Task: estimate the r2SCAN result for the inner-shell 3d electrons of Pd atoms in BaPdF4 (space group I4/mcm, no. 140) (reference: palladium, in space group 225).
Answer: initial-state core-level shift -0.53 eV

Q: What does r2SCAN give for the Cu 2p core level of CaCuO2 (space group P4/mmm) (reference: copper, in space group 225) (remark: Divalent Cu's line probably comes out about 1.5 eV too low, so even the shift's sign may be wrong)?
A: The initial-state core-level shift is 0.22 eV.

Q: What does r2SCAN give for the inner-shell 1s electrons of O atoms in perovskite CaMoO3 (reference: IrO2, in space group 136)?
A: The initial-state core-level shift is -0.62 eV.

Task: estimate the r2SCAN result for the La 3d core level of La3AlS6 (space group Cmc21) (reference: fcc lanthanum, in space group 225).
Answer: initial-state core-level shift -1.62 eV